DFT results

At the r2SCAN level, Rh5B2 [C2/c] shows a lightness (L*) of 83, a CIELAB a* of 2, a b* coordinate in CIELAB colour space of 3 and a CIELAB chroma C* of 3.
According to LDA, V2IrNi2Si4 [P3m1] has a mean density of states in a window of roughly ±0.2 eV centred on E_F of 0.624 states/eV per atom, a spin polarization P close to the Fermi level of 22.61 % and a maximum local spin moment of 0.500 μ_B.
At the r2SCAN level, RbKNpO4 [I4mm] shows a cell volume per atom of 18.1 Å^3/atom.
At the r2SCAN level, Ti₆Ni₅Cu [P-1, triclinic] shows a cell volume per atom of 13.5 Å^3/atom.
According to r2SCAN, ZnAs₂ [P2₁/c, monoclinic] has an elastic constant C46 of 4.2 GPa.
According to r2SCAN + SOC, negative charge carriers (e⁻) in Bi₂WO₆ [Cmc2₁, orthorhombic] has a Seebeck coefficient S at T = 600 K and doping concentration 1e+18 cm⁻³ of -602 uV/K, a Seebeck coefficient S at T = 600 K and doping concentration 1e+19 cm⁻³ of -404 uV/K and a Seebeck coefficient S at T = 600 K and doping concentration 1e+20 cm⁻³ of -208 uV/K.
According to r2SCAN, Si₄SeS₅O₂ [P1, triclinic] has an ε_∞ (isotropic average) of 4.213 and a zero-frequency electronic refractive index (directional average) of 2.053.
According to r2SCAN+rVV10, Sb-121 Moessbauer spectrometry of AcSbS₃ [P2₁/m, monoclinic] has a Sb Mössbauer isomer shift with respect to InSb of -2.27 mm/s, a nuclear quadrupole coupling constant of antimony of 12.00 mm/s, a V_zz at the Sb nucleus of -27.4 ×10²¹ V/m² and an asymmetry parameter η of the Sb EFG tensor of 0.07.
At the GAM level, Cr₈Ni [I4/mmm, tetragonal] shows a mean density of states in a window of roughly ±0.2 eV centred on E_F of 1.285 states/eV per atom.
At the r2SCAN+D3(BJ)-ATM level, Ba₂Ta₂O₇ [Imma, orthorhombic] (+3.6% shear strain between [001] and [010]) shows a min. optical phonon freq. at Γ (imag. as negative) of -74.36 cm^-1, an ε_∞ (isotropic average) of 4.547 and a zero-frequency electronic refractive index (directional average) of 2.132.
According to r2SCAN+rVV10, Si-Mg-O-N glass (cation ratio Si:Mg = 60:40, N/(N+O) = 0.46) (remark: a learned potential made the glass) has a material density of 2.89 g/cm^3.
At the r2SCAN+D3 level, rock-salt NaF [Fm-3m] shows a cell volume per atom of 11.9 Å^3/atom. Experimentally, it has a volume of 12.44 Å³/atom (303 K, diffraction).